When Pb2CdUO6 (P21/c) is calculated with r2SCAN, the hole mass (at 10° from the normal to the bc plane) is 1.3 m_e, the hole mass (at 10° from c) is 1.4 m_e and the hole mass (along b) is 1.8 m_e.
We ran r²SCAN+rVV10 shifted to the HSE06 gap on Ra3PoSe2 (P-3m1) and found that its refractive index at long wavelengths is 2.30, its electronic permittivity is 5.27, its refractive index at 589 nm is 2.50, its birefringence at long wavelengths is 0.008, its birefringence at 589 nm is 0.010 and its onset of direct absorption at 1 per μm is 2.49 eV.
When MgSi2O5 (P-1) is calculated with HSE06, the calculated band gap is 6.8 eV.
When Hf2Ni2Zn3 (C2/m) is calculated with MACE-MPA-0 (machine-learned potential), the formation energy is -0.4 eV/atom.
We ran HSE06 on C7H8ClNOZn (P212121) and found that its calculated band gap is 4.5 eV.
We ran r2SCAN on AgAuZn5 (Imma) and found that its resistivity times mean free path along worst axis is 16.5 ×10⁻¹⁶ Ω m².
We ran r²SCAN with HSE06 band edges on Al replacing Zn in ZnTi(BO3)2 (P21/c) (Δμ at the growth limit of lowest defect ΔHf) (remark: further charges may be stable) and found that its formation energy with Fermi level in mid gap is -1.28 eV.
When CuInSn (F-43m) is calculated with r2SCAN, the unscreened plasma energy of free electrons is 7.66 eV, the lowest plasmon is 13.04 eV, the plasmonic quality −ε1/ε2 at 633 nm is 0.96, the sunlight absorbed by an opaque piece is 25 %, the daylight through a 10 nm film is 12 % and the mean interband ε2 from 800 to 2500 nm is 19.
We ran r2SCAN on Mg2NiIr (P4/mmm) and found that its resistivity times mean free path along worst axis is 13.0 ×10⁻¹⁶ Ω m².
When Pnnm Pd2B(010) on I-42d ZnGeAs2(110) is calculated with r²SCAN+rVV10 with HSE06 band edges (remark: this method failed a lab check: a barrier's change between two metals on one substrate), the electron barrier is 0.58 eV and the hole barrier is 0.44 eV.
We ran r²SCAN+rVV10 on K3Pb2NpS6 (C2/m) and found that its electron density of states mass is 8.3 m_e, its effective density of conduction states at 300 K is 6e+20 per cm³, its distance to the next conduction band of its spin is 0.02 eV, its hole mass is 2.5 m_e, its hole density of states mass is 4.9 m_e and its effective density of valence states at 300 K is 2.7e+20 per cm³.
We ran r2SCAN on Bi6ZrO8(PO4)2 (C2) and found that its electrons per atom (filled shells, Bi 6s) is 1.8, its band centre from the valence band top (filled shells, Bi 6s) is -7.94 eV, its electrons per atom (filled shells, Bi 6p) is 1.3, its band centre from the valence band top (filled shells, Bi 6p) is -3.31 eV, its electrons per atom (filled shells, Zr 4d) is 1.8 and its band centre from the valence band top (filled shells, Zr 4d) is -3.77 eV.
When FeB2O4 (P-1) is calculated with r²SCAN+U, the rms displacement along one axis at 0 K (Fe) is 0.042 Å, the rms displacement along one axis at 0 K (B) is 0.049 Å and the rms displacement along one axis at 0 K (O) is 0.049 Å.
We ran r²SCAN+rVV10 with HSE06 band edges on Sb replacing Se in BaSe3 (P-421m) (Wyckoff position 2c at (0, 0.5, 0.17), growth conditions giving the defect its lowest formation energy) and found that its formation energy with Fermi level in mid gap is 1.15 eV.
We ran PBEsol on Cd2HgSSe2 (P-3m1) and found that its density of states within about 0.2 eV of the Fermi level is 0.380 states/eV per atom.
We ran r2SCAN on hexagonal UPt3 (remark: metallic, and in good metals electrons carry most of the heat) and found that its bulk over shear modulus is 4.83, its longitudinal sound speed is 3.69 km/s, its transverse sound speed is 1.49 km/s, its mean sound speed is 1.68 km/s, its Debye temperature is 192 K and its minimum lattice thermal conductivity is 0.54 W/(m K). Measurements on UPt3 (P63/mmc) find a Debye temperature of 217 K (single crystal, from elastic constants, from ultrasonic sound velocities).
We ran PBEsol on L12 PtNi3 (Pm-3m) and found that its lowest optical phonon at the zone centre (negative if imaginary) is 159.7 cm⁻¹.
We ran HSE06 with spin-orbit coupling where it matters, at 300 K on SrBe3O4 (P-62c) and found that its density-of-states mass of the holes in HSE06 is 2.44 mₑ.
We ran MACE-MPA-0 (machine-learned potential) on Cs2Sn2O3 (R-3m) (remark: without LO-TO splitting) and found that its highest zone-center phonon frequency is 565 cm-1.
When BaCuScTe3 (Cmcm) is calculated with HSE06, the calculated least direct gap is 1.28 eV.
When Bi3In3S8 (R-3m) is calculated with r²SCAN+rVV10, the absorption of a small sphere in water (400 to 700 nm) is 6.1 μm²/μm³ and the absorption of a small sphere in water (700 to 1350 nm) is 6.8 μm²/μm³.
When Bi2YS4Cl (C2/m) (pressure: 1.5 GPa) is calculated with r2SCAN, the volume is 24 Å³/atom.
We ran r2SCAN on Ni3P (I-4) and found that its elastic constant (C16) is -3.0 GPa.
When L12 Fe3Pt is calculated with rVV10, the lattice constant a is 3.756 Å. In the lab, it shows a = 3.72 Å.
When 2H-VTe2 (P63/mmc) is calculated with MACE-MPA-0 (machine-learned potential) (remark: doubtful: it includes the strain energy of another functional's geometry), the formation energy is -0.3 eV/atom.
When Rb2CeYS4 (P2/m) is calculated with r²SCAN+rVV10, the volume is 28 Å³/atom.
When MgHfZnGa (Pmmm) is calculated with HISS, the lowest optical phonon at the zone centre (negative if imaginary) is 123.1 cm⁻¹.
When CdC2H3PO3·H2O (Pmn21) is calculated with r²SCAN+rVV10, the shear modulus is 12.4 GPa, the Young's modulus is 30.9 GPa, the Poisson ratio is 0.25, the density is 3.03 g/cm³, the hydrostatic bulk modulus is 17.6 GPa and the universal anisotropy index is 2.1.
We ran r2SCAN on SrLaY2Ru (P4/mmm) and found that its formation energy is -0.1 eV/atom.
We ran r2SCAN on RbRuF5 (C2/c) and found that its energy above hull is 29 meV/atom, its cohesive energy is 4.00 eV/atom and its density is 4.05 g/cm³.
We ran r2SCAN on Na2Mn2S3 (C2/c) and found that its Curie Weiss temperature is -1070 K.
When CaCo2SbN (Cmcm) is calculated with r2SCAN, the elastic constant (C44) is 51.2 GPa, the elastic constant (C55) is 53.4 GPa and the elastic constant (C66) is 34.8 GPa.